First-principles data

When NdTe(100)/BaHBr(001) is calculated with r2SCAN+rVV10, the minimum distance across the interface d<sub>min</sub> is 3.10 Å and the interface dipole potential step ΔV is 0.197 eV.
When 4H-Ge is calculated with SCAN, the average volume per atom is 22.9 Å³ per atom. Measurements on Ge (Fd-3m) find a volume of 22.63 Å³/atom (diffraction).
When Sr4Pt9Al24 [P-1] is calculated with DFT (r2SCAN), the N(E<sub>F</sub>) is 0.30 per eV per atom.
We ran r2SCAN+rVV10 on Tl<sub>2</sub>CeUS<sub>4</sub> [#10] and found that its ΔE<sub>f</sub> is -1.50 eV/atom.
When Ag<sub>2</sub>ZnSiO<sub>4</sub> [#82] is calculated with r2SCAN with spin–orbit coupling (remark: The undoped crystal's own electrons and holes change the coefficient by 10 μV/K or more up to 10¹⁸ per cm³ at 600 K and up to 10¹⁹ at 900 K, and the second set's often at heavier doping and lower temperature too. Those values, of which some even have their sign reversed, hang on the gap, and on giving electrons and holes the same relaxation time. r2SCAN usually makes a gap too narrow. HSE06 gives these bands a gap of 2.06 eV), the intrinsic a-axis thermopower at 600 K is -554 uV/K, the intrinsic a-axis thermopower at 900 K is -381 uV/K, the thermoelectric power of the undoped crystal parallel to the c axis at 600 K is -648 uV/K and the thermoelectric power of the undoped crystal parallel to the c axis at 900 K is -439 uV/K.
When CdI2-type NiO<sub>2</sub> is calculated with r2SCAN+U+rVV10, the rms vibrational amplitude of nickel along a single axis at T = 0 K is 0.034 Å and the rms vibrational amplitude of oxygen along a single axis at T = 0 K is 0.050 Å.
We ran DFT (r2SCAN) on Co<sub>3</sub>Si [#140] and found that its net magnetic moment μ is 0.23 μB per atom.
We ran PBEsol+DMFT on NbCo<sub>3</sub>Ge<sub>2</sub> [#123] and found that its largest screened d-shell local moment in the paramagnetic phase is 0.283 μ_B, its largest instantaneous d-shell magnetic moment is 1.730 μ_B and its mass enhancement m*/m is 1.492.
We ran DFT (r2SCAN) on Bi<sub>2</sub>Cu<sub>3</sub>O<sub>8</sub> [#14] and found that its ΔE<sub>f</sub> is -0.79 eV/atom.
We ran r2SCAN+U on CaLaCoFeO<sub>6</sub> [#7] and found that its mean Bader effective charge Q<sub>B</sub> of Ca is 1.61 e, its mean Bader effective charge Q<sub>B</sub> of La is 2.17 e, its mean Bader effective charge Q<sub>B</sub> of Co is 1.66 e, its mean Bader effective charge Q<sub>B</sub> of Fe is 1.92 e and its mean Bader effective charge Q<sub>B</sub> of O is -1.23 e.
We ran r2SCAN with HSE06 band edges on interstitial F in SrZrF6 [Cmme] (in the growth that favours it most) and found that its E<sub>form</sub> (E<sub>F</sub> at midgap) is 0.48 eV.
When a film of Co(0001) on matlockite-structured BiOCl(001) is calculated with r2SCAN+rVV10 (remark: this method failed a lab check: a work of adhesion's change between two substrates), the separation work is 0.46 J/m^2, the metal–substrate work of adhesion W<sub>a</sub> (not exceeding 2σ_metal) is 0.46 J/m^2 and the Young–Dupré contact angle is 145 °.
We ran r2SCAN+rVV10 on InSiSe3 [P-31m] (at 300 K) and found that its phonon frequency below which 50% of the heat is carried is 31 cm^-1 and its phonon frequency below which 90% of the heat is carried is 76 cm^-1.
When MgNi<sub>2</sub>Ge [#194] is calculated with DFT (r2SCAN), the compression modulus is 106 GPa.
When Bi<sub>2</sub>AuF<sub>12</sub> [#2] is calculated with r2SCAN+rVV10, the energy above hull (E<sub>hull</sub>) is 78 meV/atom, the crystal binding energy relative to isolated atoms is 3.10 eV/atom, the calculated density is 6.46 g/cc and the SOC-corrected formation energy is -1.726 eV/atom.
We ran r2SCAN+rVV10 on C<sub>16</sub>H<sub>8</sub>I<sub>2</sub>N<sub>2</sub>O<sub>2</sub> [#14] and found that its V<sub>zz</sub>(O) is -16.0 ×10²¹ V/m², its η<sub>Q</sub>(O) is 0.03, its magnitude of the O quadrupole coupling constant is 9.89 MHz, its maximum oxygen nuclear quadrupole resonance (NQR) frequency is 2.97 MHz, its V<sub>zz</sub>(N) is -7.20 ×10²¹ V/m² and its η<sub>Q</sub>(N) is 0.36.